Calculated properties

When BaCuScSeS2 (space group No. 63) is calculated with DFT (r2SCAN), the atomic volume is 22.6 Å3/atom.
When a Th2InSb(110) slab (space group No. 225) is calculated with r2SCAN+rVV10, the work function φ is 3.80 eV.
We ran DFT (r2SCAN) on VFeCoRu (space group No. 47) and found that its volume magnetization μ_0M is 1.29 T and its spin polarisation at the Fermi level is 32 %.
When Ca6MgIn3 (space group No. 11) is calculated with DFT (r2SCAN), the Ca 3d contribution to N(E_F) in states per eV per Ca atom is 0.36, the In 5s contribution to N(E_F) in states per eV per In atom is 0.026 and the In 5p contribution to N(E_F) in states per eV per In atom is 0.31.
We ran DFT (r2SCAN) on α-Y2Si2O7 (space group P-1) (at 300 K) and found that its 100 × F_cubic/F_harmonic at classical thermal displacements is 13, its percentage of the inverse lifetime of heat-carrying phonons due to four-phonon collisions is 10 and its coherences' conductivity κ_C as a percentage of total lattice thermal conductivity is 28.
We ran DFT (r2SCAN) on HfNb5C6 (space group No. 12) and found that its magnetic moment per atom is 0.00 μB per atom.
When Sc2WFe5B2 (space group No. 127) is calculated with DFT (r2SCAN), the V_zz at the Sc nucleus is 3.37 ×10²¹ V/m², the η of the EFG at Sc is 0.44, the magnitude of e²qQ/h at the Sc site is 17.9 MHz, the max. NQR freq. (Sc) is 3.76 MHz, the V_zz at the W nucleus is 3.96 ×10²¹ V/m² and the η of the EFG at W is 0.00.
When SrMgAu2Si2 (space group No. 164) (at the lattice parameters of SrMgCu2Si2) is calculated with hybrid DFT (HSE06), the softest optical mode frequency at q = 0 (negative if unstable) is 73.32 cm^-1.
When ZnGaO(BO3) (space group No. 62) is calculated with hybrid DFT (HSE06), the calculated minimum direct energy gap is 4.64 eV and the calculated band gap with SOC is 4.64 eV.
We ran r2SCAN+rVV10 on ordered Mg0.5Hg0.5Se (space group No. 160) and found that its E_hull is 36 meV atom⁻¹, its cohesive energy (E_coh) is 2.82 eV/atom, its crystallographic density D_x is 5.79 g cm⁻³ and its formation energy with SOC is -0.834 eV/atom.
We ran HSE06+D3 on SnP2S6 (space group No. 146) and found that its calculated band gap is 2.30 eV. When SnP2S6 (R3) is measured, the band gap is 2.3 eV (layered rhombohedral R3, single crystal, UV-Vis-NIR transmission).
When Tl2GeIBrCl2 (space group No. 107) is calculated with r2SCAN with spin–orbit coupling, the valence-band spin splitting is 0.00 meV and the spin-orbit-induced spin splitting in the conduction band is 0.00 meV.